MgTi₂Se₄ in C2/m by DFT-r2SCAN => energy above the convex hull 12 meV atom⁻¹, cohesive energy (E_coh) 4.41 eV atom⁻¹, density of states at the Fermi energy 0.24 per eV per atom, bare electronic specific heat coefficient γ 3.99 mJ/(mol K²), D_calc 4.90 g/cm3
La₄AgTe₂Se in P2/m by r2SCAN+rVV10 => energy above the convex hull 43 meV atom⁻¹, cohesive energy (E_coh) 4.98 eV atom⁻¹, density of states at the Fermi energy 0.74 per eV per atom, bare electronic specific heat coefficient γ 14.00 mJ/(mol K²), D_calc 6.54 g/cm3, ΔE_f with SOC -1.505 eV atom⁻¹
SrNb₄Se₈ in C2/m by r2SCAN+rVV10 => energy above the convex hull 76 meV atom⁻¹, cohesive energy (E_coh) 5.07 eV atom⁻¹, density of states at the Fermi energy 0.07 per eV per atom, bare electronic specific heat coefficient γ 2.1 mJ/(mol K²), D_calc 5.49 g/cm3
Ca₂LaGe₄ in Immm by DFT-r2SCAN => energy above the convex hull 36 meV atom⁻¹, cohesive energy (E_coh) 4.10 eV atom⁻¹, density of states at the Fermi energy 0.44 per eV per atom, bare electronic specific heat coefficient γ 7.28 mJ/(mol K²), D_calc 5.00 g/cm3
MnAg3Au4 in I4/mmm by DFT-r2SCAN => energy above the convex hull 23 meV atom⁻¹, cohesive energy (E_coh) 3.32 eV atom⁻¹, density of states at the Fermi energy 0.28 per eV per atom, bare electronic specific heat coefficient γ 5.28 mJ/(mol K²), D_calc 14.12 g/cm3, ΔE_f with SOC -0.137 eV atom⁻¹
SrAgAu₂Al in I4̄m2 by DFT-r2SCAN => energy above the convex hull 94 meV atom⁻¹, cohesive energy (E_coh) 3.53 eV atom⁻¹, density of states at the Fermi energy 0.32 per eV per atom, bare electronic specific heat coefficient γ 3.75 mJ/(mol K²), D_calc 9.21 g/cm3, ΔE_f with SOC -0.523 eV atom⁻¹
Hg2Cl5 in C2/c by r2SCAN+rVV10 => energy above the convex hull 69 meV atom⁻¹, cohesive energy (E_coh) 1.83 eV atom⁻¹, density of states at the Fermi energy 0.11 per eV per atom, bare electronic specific heat coefficient γ 1.82 mJ/(mol K²), D_calc 4.86 g/cm3, ΔE_f with SOC -0.683 eV atom⁻¹
Mg₄In₇Sn in P1̄ by DFT-r2SCAN => energy above the convex hull 62 meV atom⁻¹, cohesive energy (E_coh) 2.30 eV atom⁻¹, density of states at the Fermi energy 0.38 per eV per atom, bare electronic specific heat coefficient γ 10.8 mJ/(mol K²), D_calc 5.86 g/cm3, ΔE_f with SOC -0.060 eV atom⁻¹
Cu₇Zn₄Ga in P1̄ by DFT-r2SCAN => energy above the convex hull 18 meV atom⁻¹, cohesive energy (E_coh) 3.09 eV atom⁻¹, density of states at the Fermi energy 0.26 per eV per atom, bare electronic specific heat coefficient γ 7.4 mJ/(mol K²), D_calc 8.69 g/cm3
Ca₅PtAg₄ in P4/mmm by DFT-r2SCAN => energy above the convex hull 36 meV atom⁻¹, cohesive energy (E_coh) 3.18 eV atom⁻¹, density of states at the Fermi energy 0.63 per eV per atom, bare electronic specific heat coefficient γ 14.8 mJ/(mol K²), D_calc 5.72 g/cm3, ΔE_f with SOC -0.406 eV atom⁻¹
La4PdSe2S in P2/m by r2SCAN+rVV10 => energy above the convex hull 53 meV atom⁻¹, cohesive energy (E_coh) 5.64 eV atom⁻¹, density of states at the Fermi energy 0.58 per eV per atom, bare electronic specific heat coefficient γ 10.96 mJ/(mol K²), D_calc 6.44 g/cm3
TlAuSe in Imma by r2SCAN+rVV10 => energy above the convex hull 17 meV atom⁻¹, cohesive energy (E_coh) 3.23 eV atom⁻¹, density of states at the Fermi energy 0.03 per eV per atom, bare electronic specific heat coefficient γ 0.21 mJ/(mol K²), D_calc 9.74 g/cm3, ΔE_f with SOC -0.227 eV atom⁻¹
HfRhAl in P6̄2m by DFT-r2SCAN => energy above the convex hull 9 meV atom⁻¹, cohesive energy (E_coh) 6.04 eV atom⁻¹, density of states at the Fermi energy 0.52 per eV per atom, bare electronic specific heat coefficient γ 3.66 mJ/(mol K²), D_calc 10.16 g/cm3, ΔE_f with SOC -0.906 eV atom⁻¹
RbLaCu₂P₂ in P3̄m1 by DFT-r2SCAN => energy above the convex hull 0.0 meV atom⁻¹, cohesive energy (E_coh) 4.03 eV atom⁻¹, density of states at the Fermi energy 0.13 per eV per atom, bare electronic specific heat coefficient γ 1.80 mJ/(mol K²), D_calc 5.10 g/cm3
CaRhPt in Imma by DFT-r2SCAN => energy above the convex hull 0.0 meV atom⁻¹, cohesive energy (E_coh) 5.19 eV atom⁻¹, density of states at the Fermi energy 0.48 per eV per atom, bare electronic specific heat coefficient γ 3.42 mJ/(mol K²), D_calc 10.37 g/cm3, ΔE_f with SOC -0.773 eV atom⁻¹
B20 RhGe in P2₁3 by DFT-r2SCAN => energy above the convex hull 66 meV atom⁻¹, cohesive energy (E_coh) 5.15 eV atom⁻¹, density of states at the Fermi energy 0.15 per eV per atom, bare electronic specific heat coefficient γ 0.72 mJ/(mol K²), D_calc 9.88 g/cm3; vs measured: Sommerfeld coefficient = 0.4 mJ/(mol K²) (at low temperatures, from the heat capacity, on a single crystal); RhGe (Pnma): density = 9.7 g/cm³ (experimental, not X-ray)
Sc₃Te₄ in R3m by r2SCAN+rVV10 => energy above the convex hull 84 meV atom⁻¹, cohesive energy (E_coh) 4.61 eV atom⁻¹, density of states at the Fermi energy 0.34 per eV per atom, bare electronic specific heat coefficient γ 5.67 mJ/(mol K²), D_calc 5.33 g/cm3, ΔE_f with SOC -1.363 eV atom⁻¹
Co₂Pt₂O₇ in Fd3̄m by r2SCAN+U => energy above the convex hull 97 meV atom⁻¹, density of states at the Fermi energy 0.35 per eV per atom, bare electronic specific heat coefficient γ 9.2 mJ/(mol K²), D_calc 9.00 g/cm3, ΔE_f with SOC -0.867 eV atom⁻¹
Mg3CrRh4 in P4/mmm by DFT-r2SCAN => energy above the convex hull 19 meV atom⁻¹, cohesive energy (E_coh) 4.20 eV atom⁻¹, density of states at the Fermi energy 0.48 per eV per atom, bare electronic specific heat coefficient γ 9.12 mJ/(mol K²), D_calc 7.72 g/cm3
Sc₆Pd₅Bi in Immm by DFT-r2SCAN => energy above the convex hull 76 meV atom⁻¹, cohesive energy (E_coh) 4.74 eV atom⁻¹, density of states at the Fermi energy 0.51 per eV per atom, bare electronic specific heat coefficient γ 14.4 mJ/(mol K²), D_calc 7.36 g/cm3, ΔE_f with SOC -0.813 eV atom⁻¹
TaNb₃Ga₂B₂ in P3m1 by DFT-r2SCAN => energy above the convex hull 116 meV atom⁻¹, cohesive energy (E_coh) 6.20 eV atom⁻¹, density of states at the Fermi energy 0.23 per eV per atom, bare electronic specific heat coefficient γ 4.40 mJ/(mol K²), D_calc 8.56 g/cm3, ΔE_f with SOC -0.540 eV atom⁻¹
ScTiTa₂C₄ in P2/m by DFT-r2SCAN => energy above the convex hull 14 meV atom⁻¹, cohesive energy (E_coh) 7.75 eV atom⁻¹, density of states at the Fermi energy 0.20 per eV per atom, bare electronic specific heat coefficient γ 3.84 mJ/(mol K²), D_calc 9.37 g/cm3, ΔE_f with SOC -0.858 eV atom⁻¹
LaPdSiN in P4/nmm by DFT-r2SCAN => energy above the convex hull 0.0 meV atom⁻¹, cohesive energy (E_coh) 5.63 eV atom⁻¹, density of states at the Fermi energy 0.41 per eV per atom, bare electronic specific heat coefficient γ 3.84 mJ/(mol K²), D_calc 7.13 g/cm3
Ba₈PdAu₄ in R3̄m by DFT-r2SCAN => energy above the convex hull 21 meV atom⁻¹, cohesive energy (E_coh) 3.21 eV atom⁻¹, density of states at the Fermi energy 0.68 per eV per atom, bare electronic specific heat coefficient γ 20.8 mJ/(mol K²), D_calc 5.68 g/cm3, ΔE_f with SOC -0.584 eV atom⁻¹
La₂Au₃Si₃ in Pmmn by DFT-r2SCAN => energy above the convex hull 2 meV atom⁻¹, cohesive energy (E_coh) 4.81 eV atom⁻¹, density of states at the Fermi energy 0.39 per eV per atom, bare electronic specific heat coefficient γ 7.44 mJ/(mol K²), D_calc 9.42 g/cm3, ΔE_f with SOC -0.821 eV atom⁻¹
Ti2PtCuGa2 in P-6m2 by DFT-r2SCAN => energy above the convex hull 21 meV atom⁻¹, cohesive energy (E_coh) 4.73 eV atom⁻¹, density of states at the Fermi energy 0.41 per eV per atom, bare electronic specific heat coefficient γ 5.76 mJ/(mol K²), D_calc 9.12 g/cm3, ΔE_f with SOC -0.621 eV atom⁻¹
CrMn₂AlC in P4/mmm by DFT-r2SCAN => energy above the convex hull 13 meV atom⁻¹, cohesive energy (E_coh) 4.38 eV atom⁻¹, density of states at the Fermi energy 0.41 per eV per atom, bare electronic specific heat coefficient γ 4.85 mJ/(mol K²), D_calc 5.53 g/cm3
Sc₃Hf₃FeBi₂ in P6̄2m by DFT-r2SCAN => energy above the convex hull 66 meV atom⁻¹, cohesive energy (E_coh) 4.88 eV atom⁻¹, density of states at the Fermi energy 0.37 per eV per atom, bare electronic specific heat coefficient γ 7.92 mJ/(mol K²), D_calc 9.29 g/cm3, ΔE_f with SOC -0.370 eV atom⁻¹
RbHg₂F₈ in P1̄ by DFT-r2SCAN => energy above the convex hull 0.0 meV atom⁻¹, cohesive energy (E_coh) 2.33 eV atom⁻¹, density of states at the Fermi energy 0.36 per eV per atom, bare electronic specific heat coefficient γ 9.5 mJ/(mol K²), D_calc 6.08 g/cm3, ΔE_f with SOC -1.561 eV atom⁻¹
Ca₂Ga₇Ge in P4̄m2 by DFT-r2SCAN => energy above the convex hull 47 meV atom⁻¹, cohesive energy (E_coh) 3.16 eV atom⁻¹, density of states at the Fermi energy 0.21 per eV per atom, bare electronic specific heat coefficient γ 5.0 mJ/(mol K²), D_calc 5.27 g/cm3
Au5Zn2Ga2 in C2/m by DFT-r2SCAN => energy above the convex hull 25 meV atom⁻¹, cohesive energy (E_coh) 3.04 eV atom⁻¹, density of states at the Fermi energy 0.29 per eV per atom, bare electronic specific heat coefficient γ 6.12 mJ/(mol K²), D_calc 12.77 g/cm3, ΔE_f with SOC -0.194 eV atom⁻¹
V12Ga3Al in Pmmm by DFT-r2SCAN => energy above the convex hull 49 meV atom⁻¹, cohesive energy (E_coh) 4.49 eV atom⁻¹, density of states at the Fermi energy 0.71 per eV per atom, bare electronic specific heat coefficient γ 26.9 mJ/(mol K²), D_calc 6.34 g/cm3